Calculations on the orthorhombic strontium orthosilicate (010) surface (O termination above Sr₂SiO₂, from the bulk band edges) with r²SCAN yield a valence band maximum below the vacuum level of 5.68 eV.
With HSE06, we obtain for the (010) surface of MoBiO4 in Pnc2 (5.4 Å film) (remark: doubtful: this k-mesh is coarse for a metal) a valence band maximum below the vacuum level of 5.07 eV.
Calculations on the AuCu₂PS₄ (001) surface in I4̄2m (half a layer of Cu termination above 2 S, from the bulk band edges) with r²SCAN yield a valence band maximum below the vacuum level of 4.79 eV.
Calculations on the cubic perovskite barium germanate (211) surface in Pm3̄m with r²SCAN+rVV10 yield a valence band maximum below the vacuum level of 6.01 eV.
Calculations on the diamond-cubic germanium (111) surface in Fd3̄m (Ge termination above Ge, from the bulk band edges) with r²SCAN yield a valence band maximum below the vacuum level of 4.84 eV. Experiment gives the (111) surface of Ge (Fd-3m) a surface ionisation energy of 4.8 eV ((111) face).
Calculations on the (110) facet of yttrium gallium oxide (Y₃GaO₆) in Cmc2₁ (O termination above Y, from the bulk band edges) with r²SCAN yield a valence band maximum below the vacuum level of 5.59 eV.
Calculations on the ZrNa₂Ge₂O₇ (11̄0) surface in P1̄ (O termination above O and Na, from the bulk band edges) with r²SCAN yield a valence band maximum below the vacuum level of 6.78 eV.
Calculations on the (001) facet of yttrium carbide (Y₄C₇) in P2₁/c (Y termination above 2 C, from the bulk band edges) with HSE06 yield a valence band maximum below the vacuum level of 3.27 eV.
With HSE06, we obtain for the (100) surface of BaAg2SnSe2S2 in C2 (ending in Ag over SeS, from the bulk band edges) a valence band maximum below the vacuum level of 4.96 eV.
Calculations on the double perovskite barium magnesium tungstate (110) surface (2 O termination above Ba₂MgWO₂, from the bulk band edges) with HSE06 yield a valence band maximum below the vacuum level of 6.94 eV.
Calculations on the In₂SeS (110) surface in Pmn2₁ (11.4 Å film) with LDA yield a valence band maximum below the vacuum level of 5.68 eV.
With r²SCAN+U+rVV10, we obtain for the (112̄0) facet of francium manganese chloride (Fr₄MnCl₆) in R3̄c (no spin) a valence band maximum below the vacuum level of 5.06 eV.